Calculated properties

## AuPd₂Sn (P4/mmm, tetragonal)
optB88-vdW results
remark: without LO-TO splitting
ω_max(Γ): 161 1/cm

## CLa₂Rh (Immm, orthorhombic)
MACE-MPA-0 (machine-learned potential) results
remark: without LO-TO splitting
ω_max(Γ): 633 1/cm

## AuAlS2 (P2/c), +0.75% uniaxial strain along [001]
r²SCAN results
remark: without LO-TO splitting
ω_max(Γ): 437 1/cm

## Sc4GaN5 (I4/m)
PET-OMat-S (machine-learned potential) results
remark: without LO-TO splitting
ω_max(Γ): 553 1/cm

## Ag₂BaF₂SrTe₂ (P4mm, tetragonal)
PET-MAD-S 1.6 (machine-learned potential) results
remark: without LO-TO splitting
ω_max(Γ): 251 1/cm

## GaLi₂Rh (F4̄3m, cubic), -1.2% biaxial strain in the (001) plane
rev-vdW-DF2 results
remark: without LO-TO splitting
ω_max(Γ): 441 1/cm

## Ga2Al2PN3 (Pmm2)
PBEsol results
remark: without LO-TO splitting
ω_max(Γ): 669 1/cm

## As₄B₂In₃Sb (R3m, rhombohedral)
PET-MAD-S 1.6 (machine-learned potential) results
remark: without LO-TO splitting
ω_max(Γ): 648 1/cm

## zinc-blende GaN (F-43m), +1.5% uniaxial strain along [111]
PBEsol results
remark: without LO-TO splitting
ω_max(Γ): 533 1/cm
experiment: unstrained GaN (F-43m): highest zone-centre phonon = 552 cm⁻¹

## Ga₂STe (R3m, rhombohedral)
PBEsol results
remark: without LO-TO splitting
ω_max(Γ): 198 1/cm

## CaGeLa₂O₆ (R3̄, rhombohedral)
r²SCAN results
remark: without LO-TO splitting
ω_max(Γ): 689 1/cm

## SrIr3Ga2 (P6/mmm)
PBEsol results
remark: without LO-TO splitting
ω_max(Γ): 274 1/cm